Simulation summary

crystal, symmetry, case, measured, theory, remark, result
alpha-PbO2-type GeO2, -, biaxially strained by +0.75% in the (001) plane, "unstrained GeO2 (P42/mnm): electronic permittivity 4.1 (in the basal plane); unstrained GeO2 (quartz, P3121): refractive index 1.735", DFT-r2SCAN, -, wavenumber of the lowest-lying optical phonon at the Brillouin zone centre (negative if imaginary) 195.5 1/cm; average high-frequency dielectric constant 4.140; directionally averaged long-wavelength refractive index 2.035
InGa2Sb3, No. 12, -, -, DFT-PBEsol, -, "wavenumber of the lowest-lying optical phonon at the Brillouin zone centre (negative if imaginary) 29.59 1/cm; average lattice thermal conductivity at 300 K 8.504 W m-1 K-1; mean phonon thermal conductivity κph at 300 K, excluding phonon-isotope scattering 8.555 W m-1 K-1"
RbK2TlI4, No. 10, -, -, DFT-HSE06, -, wavenumber of the lowest-lying optical phonon at the Brillouin zone centre (negative if imaginary) 24.85 1/cm
Sc2Te3, No. 11, -, -, PET-OMat-S (machine-learned potential), -, "wavenumber of the lowest-lying optical phonon at the Brillouin zone centre (negative if imaginary) 53.66 1/cm; average lattice thermal conductivity at 300 K 2.300 W m-1 K-1; mean phonon thermal conductivity κph at 300 K, excluding phonon-isotope scattering 2.320 W m-1 K-1"
AgCNS, No. 160, +1.5% [1-100] uniaxial strain, -, DFT-r2SCAN, -, wavenumber of the lowest-lying optical phonon at the Brillouin zone centre (negative if imaginary) 50.91 1/cm; average high-frequency dielectric constant 3.353; directionally averaged long-wavelength refractive index 1.831
paraelectric BaAl2O4, -, -, -, DFT (LDA), -, wavenumber of the lowest-lying optical phonon at the Brillouin zone centre (negative if imaginary) 49.03 1/cm
CsZnTlF4, I4mm, +3% uniaxial strain along [001], -, DFT-PBEsol, -, wavenumber of the lowest-lying optical phonon at the Brillouin zone centre (negative if imaginary) 31.29 1/cm; average high-frequency dielectric constant 2.925; directionally averaged long-wavelength refractive index 1.710; birefringence Δn (ne − no) -0.056
C2H3AuClN, No. 11, -, -, rVV10, -, wavenumber of the lowest-lying optical phonon at the Brillouin zone centre (negative if imaginary) 24.00 1/cm
Mg2Sc6N, No. 225, -, -, DFT (LDA), -, wavenumber of the lowest-lying optical phonon at the Brillouin zone centre (negative if imaginary) 53.67 1/cm
famatinite-type Cu3AsSe4, -, under +1.5% shear between [110] and [001], -, PET-MAD-S 1.6 (machine-learned potential), -, wavenumber of the lowest-lying optical phonon at the Brillouin zone centre (negative if imaginary) 62.72 1/cm
CoCuAl, P4/nmm, -, -, SevenNet-0 (machine-learned potential), -, wavenumber of the lowest-lying optical phonon at the Brillouin zone centre (negative if imaginary) 99.56 1/cm
In2GaB6, No. 166, -, -, SG4, -, wavenumber of the lowest-lying optical phonon at the Brillouin zone centre (negative if imaginary) 33.86 1/cm
CdNi2Ga, No. 123, -, -, SevenNet-l3i5 (machine-learned potential), -, wavenumber of the lowest-lying optical phonon at the Brillouin zone centre (negative if imaginary) 89.21 1/cm
MgGa2SnO6, No. 164, -, -, rVV10, -, "wavenumber of the lowest-lying optical phonon at the Brillouin zone centre (negative if imaginary) 53.37 1/cm; average lattice thermal conductivity at 300 K 17.87 W m-1 K-1; κ_lat ⊥ c at 300 K 25.15 W m-1 K-1; mean phonon thermal conductivity κph at 300 K, excluding phonon-isotope scattering 18.44 W m-1 K-1"
Al2SbAs, P4/mmm, +2.4% uniaxial strain along [110], -, DFT-r2SCAN, -, wavenumber of the lowest-lying optical phonon at the Brillouin zone centre (negative if imaginary) -123.6 1/cm
ordered Rb0.5K1.5NaP, No. 156, -, -, DFT-PBEsol, -, wavenumber of the lowest-lying optical phonon at the Brillouin zone centre (negative if imaginary) 60.96 1/cm
Co3Si, No. 194, +2.4% [0001] uniaxial strain, -, DFT (LDA), -, wavenumber of the lowest-lying optical phonon at the Brillouin zone centre (negative if imaginary) 46.62 1/cm
BiSbOS2, No. 129, biaxially strained by -3% in the (001) plane, -, r2SCAN+D3(BJ), -, wavenumber of the lowest-lying optical phonon at the Brillouin zone centre (negative if imaginary) -124.5 1/cm
Pu2O2S, No. 164, +1.6% [0001] uniaxial strain, -, DFT-r2SCAN, -, wavenumber of the lowest-lying optical phonon at the Brillouin zone centre (negative if imaginary) 81.61 1/cm
Cu2InAlSe4, I-4, -0.75% biaxial strain in the (001) plane, -, DFT-PBEsol, -, wavenumber of the lowest-lying optical phonon at the Brillouin zone centre (negative if imaginary) 57.79 1/cm
Cd2HgZnS4, P3m1, -, -, DFT-HSE06, -, wavenumber of the lowest-lying optical phonon at the Brillouin zone centre (negative if imaginary) 28.06 1/cm
Ca3Zn2Ga, No. 123, biaxially strained by +1% in the (100) plane, -, DFT-HSE06, -, wavenumber of the lowest-lying optical phonon at the Brillouin zone centre (negative if imaginary) 79.26 1/cm
CdScS2, No. 166, with the lattice vectors of MgScS2, -, DFT-r2SCAN, -, wavenumber of the lowest-lying optical phonon at the Brillouin zone centre (negative if imaginary) 129.5 1/cm
orthorhombic ZnGeN2, No. 33, biaxially strained by +1.5% in the (001) plane, "ZnGeN2 (Pna21): refractive index 2.34 (film, at 632.8 nm, in the basal plane, TM guided mode, assumed to be n_y)", DFT-r2SCAN, -, wavenumber of the lowest-lying optical phonon at the Brillouin zone centre (negative if imaginary) 130.3 1/cm; average high-frequency dielectric constant 5.597; directionally averaged long-wavelength refractive index 2.366
Ga2AlSbTe3, No. 8, -, -, DFT-PBEsol, -, wavenumber of the lowest-lying optical phonon at the Brillouin zone centre (negative if imaginary) 25.40 1/cm
ordered AlP0.5As0.25Sb0.25, No. 25, under an applied pressure of 1 GPa, -, DFT-r2SCAN, -, "wavenumber of the lowest-lying optical phonon at the Brillouin zone centre (negative if imaginary) 75.45 1/cm; average lattice thermal conductivity at 300 K 39.90 W m-1 K-1; mean phonon thermal conductivity κph at 300 K, excluding phonon-isotope scattering 40.58 W m-1 K-1"
ordered Ga0.25Al0.75As0.25Sb0.75, No. 160, +3% [1-100] uniaxial strain, -, DFT-PBEsol, -, wavenumber of the lowest-lying optical phonon at the Brillouin zone centre (negative if imaginary) 38.59 1/cm
SbAlB2P4, P3m1, -, -, PET-MAD-S 1.6 (machine-learned potential), -, wavenumber of the lowest-lying optical phonon at the Brillouin zone centre (negative if imaginary) 62.06 1/cm
NiCu4, No. 84, -, -, EAM (force field), -, wavenumber of the lowest-lying optical phonon at the Brillouin zone centre (negative if imaginary) 122.7 1/cm
GaClBr2, P1, -, -, PET-MAD-S 1.6+D3(BJ) (machine-learned potential), -, wavenumber of the lowest-lying optical phonon at the Brillouin zone centre (negative if imaginary) 70.75 1/cm
Np, P4/nmm, +2% biaxial strain in the (001) plane, -, CHGNet 0.3.0 (machine-learned potential), doubtful: it relaxed to a cell whose proportions differ from the given one's by over 8%, wavenumber of the lowest-lying optical phonon at the Brillouin zone centre (negative if imaginary) 30.21 1/cm
ordered Ga2.5Al0.5N2As, No. 156, with the lattice vectors of Ga5AlN4P2, -, PET-MAD-S 1.6 (machine-learned potential), -, wavenumber of the lowest-lying optical phonon at the Brillouin zone centre (negative if imaginary) 42.89 1/cm